LaPt5 (space group P6/mmm)
functional: r2SCAN
ΔE$_{f}$: -0.83 eV/atom

Ti$_{2}$Rh$_{3}$Zn$_{2}$ (space group C2/m, monoclinic)
functional: r2SCAN
principal EFG component V$_{zz}$ at the Ti site: 2.86 ×10²¹ V/m²
electric field gradient asymmetry η at the titanium nucleus: 0.34
magnitude of the Ti quadrupole coupling constant: 17.1 MHz
highest NQR transition frequency for Ti: 3.62 MHz
principal EFG component V$_{zz}$ at the Zn site: 4.00 ×10²¹ V/m²
electric field gradient asymmetry η at the zinc nucleus: 0.84

Ge$_{2}$SSe (space group P3m1, trigonal), As atom occupying a S lattice site (site 1 of 3), 1 in 12
functional: HSE06
calculated width of the largest electronic gap close to E$_{F}$: 0.285 eV
calculated energy separation between the highest filled and lowest empty states: 0.000 eV
experimental value: undoped Ge2SSe (alloy, Pnma): band gap = 1.28 eV (optical absorption)

SrPd$_{2}$Si (space group Cmcm, orthorhombic)
functional: r2SCAN
DOS(E$_{F}$): 0.39 per eV per atom

Ca3AlSb3 (space group Pnma), at 300 K
functional: r²SCAN+rVV10
lattice component of thermal conductivity (κ$_{l}$): 1.9 W m-1 K-1
lattice contribution to thermal conductivity in the isotopically pure limit: 1.9 W m-1 K-1
lattice thermal conductivity at a grain size of 100 nm: 1.4 W m-1 K-1
thermal diffusivity due to phonons: 1.4 mm²/s
C$_{V}$/V: 1.35 MJ/(m³ K)
anharmonic linewidth/frequency (heat-capacity-weighted, %): 1.6

ScGa$_{3}$N$_{4}$ (space group Cm, monoclinic), positive charge carriers (holes)
functional: HSE06 + SOC
S at carrier concentration 1e+18 cm⁻³ and T = 300 K: 673 μV/K
S at carrier concentration 1e+19 cm⁻³ and T = 300 K: 476 μV/K
S at carrier concentration 1e+20 cm⁻³ and T = 300 K: 283 μV/K
S at carrier concentration 1e+21 cm⁻³ and T = 300 K: 115 μV/K

Li$_{2}$BeSnTe$_{4}$ (space group I$\bar{4}$, tetragonal)
functional: PBEsol+D3
average electron effective mass: 0.47 m0

Y$_{2}$RuCoSi$_{2}$ (space group P$\bar{4}$m2, tetragonal)
functional: r2SCAN
lattice constant a: 4.054 Å
lattice parameter c: 6.637 Å

Fm-3m MgS(100) on P2/c InTaO4(110)
functional: r²SCAN+rVV10
ideal work of separation (W$_{sep}$): 0.86 J/m²
minimum distance across the interface d$_{min}$: 1.91 Å
interface dipole (ID): -0.10 eV

RbLuSe$_{2}$(10$\bar{1}$4) [R$\bar{3}$m] with a PdSb$_{2}$(111) [Pa$\bar{3}$] overlayer
functional: r²SCAN+rVV10
minimum distance across the interface d$_{min}$: 2.48 Å

NbSbO4 (space group Pna21)
functional: PBEsol
static dielectric constant ε$_{0}$: 68.3

Sr$_{2}$MgPt$_{4}$Ga$_{3}$ (space group P$\bar{4}$m2, tetragonal)
functional: r2SCAN
per-atom electron population of the occupied Pt(5d) states: 9.2
normalized first moment of the occupied Pt 5d projected density of states about E$_{F}$: -3.54 eV
per-atom electron population of the occupied Ga(4s) states: 1.4
normalized first moment of the occupied Ga 4s projected density of states about E$_{F}$: -6.73 eV
per-atom electron population of the occupied Ga(4p) states: 2.4
normalized first moment of the occupied Ga 4p projected density of states about E$_{F}$: -3.31 eV

Ba$_{3}$SrAs (space group R$\bar{3}$m, rhombohedral), K atom occupying a Ba lattice site, 1 in 21
functional: PBEsol
ΔE$_{sub}$: 0.66 eV

ScMgCuAg (space group F$\bar{4}$3m, cubic)
functional: r2SCAN
remark: metallic, and in good metals electrons carry most of the heat
Pugh's ductility index (B/G): 2.36
longitudinal sound velocity: 4.80 km/s
transverse speed of sound: 2.50 km/s
mean sound speed: 2.79 km/s
Debye temperature (Θ$_{D}$): 320 K
κ$_{L}$,min: 0.81 W m-1 K-1

Mn$_{2}$CoRu (space group Imm2, orthorhombic)
functional: r2SCAN
Mn 3d partial density of states at the Fermi level per eV per Mn atom: 0.23
Co 3d partial density of states at the Fermi level per eV per Co atom: 0.31
Ru 4d partial density of states at the Fermi level per eV per Ru atom: 0.67

Zr2Co21B6 (space group Fm-3m)
functional: r2SCAN
⟨q$_{Bader}$⟩(Zr): 1.61 e
⟨q$_{Bader}$⟩(Co): 0.00 e
⟨q$_{Bader}$⟩(B): -0.52 e

WMo$_{2}$B$_{2}$ (space group P4/mbm, tetragonal)
functional: r2SCAN
net spin moment: 0.00 μB/atom

RbSrVBr$_{6}$ (space group P$\bar{3}$1c, trigonal)
functional: HSE06
calculated minimum direct band gap: 2.90 eV

Ti$_{3}$Pt$_{4}$Bi$_{2}$Sb$_{2}$ (space group I$\bar{4}$2m, tetragonal), at 300 K
functional: r2SCAN
phonon frequency below which 50% of the heat is carried for a grain size of 100 nm: 50 cm⁻¹
phonon frequency below which 90% of the heat is carried for a grain size of 100 nm: 105 cm⁻¹

HfS$_{2}$(0001) [P$\bar{3}$m1] with an Al(111) [Fm$\bar{3}$m] overlayer
functional: r²SCAN+rVV10
minimum distance across the interface d$_{min}$: 2.55 Å
interface dipole (ID): -1.14 eV

chalcopyrite-type ZnGeP$_{2}$
functional: vdW-DF
calculated width of the largest electronic gap close to E$_{F}$: 1.392 eV
calculated energy separation between the highest filled and lowest empty states: 1.392 eV
experimental value: band gap = 2.0 eV (single crystal, absorption edge and electroreflectance)

CaPtGaAl$_{2}$ (space group I4mm, tetragonal)
functional: r2SCAN
worst-axis ρ$_{0λ}$: 13.2 ×10⁻¹⁶ Ω m²

PbGe2Br6 (space group R-3m), neutral Li interstitial, 36-atom cell
functional: r²SCANh
calculated energy separation between the highest filled and lowest empty states: 0.000 eV

Heusler Co$_{2}$FeSn (space group Fm$\bar{3}$m, cubic), (100) slab
functional: r2SCAN
specific surface energy: 1.67 J/m²

monoclinic ErO(OH)
functional: HSE06
remark: 4f levels left out
calculated minimum direct band gap: 5.77 eV

RbK2AgO2 (space group Pnnm)
functional: r2SCAN
average electron effective mass: 0.90 m0

PdIn2 (space group I4/mcm), -0.8% biaxial strain in the (100) plane
functional: r2SCAN
lowest zone-centre optic mode frequency (negative when imaginary): 73.03 cm⁻¹

K$_{2}$BaOsO$_{4}$ (space group I$\bar{4}$m2, tetragonal)
functional: r2SCAN
average electron effective mass: 1.30 m0

tetragonal FeTe (space group P4/nmm)
functional: PBE0
calculated minimum direct band gap: 2.94 eV

Sr$_{6}$AgAu$_{2}$N (space group P2$_{1}$/c, monoclinic)
functional: r2SCAN
volume per atom: 31.7 Å³/atom

ZrTaN$_{3}$ (space group Pnma, orthorhombic)
functional: r²SCAN shifted to the HSE06 gap
RI (long-wavelength limit): 3.66
optical dielectric constant: 13.4
real refractive index (589 nm): 3.75
optical anisotropy Δn in the long-wavelength limit: 0.202
birefringence at 589 nm: 0.984
direct absorption onset at α = 1 μm⁻¹: 0.62 eV

Ga$_{2}$AlN$_{3}$ (space group I$\bar{4}$m2, tetragonal)
functional: LDA
volume per atom: 11.1 Å³/atom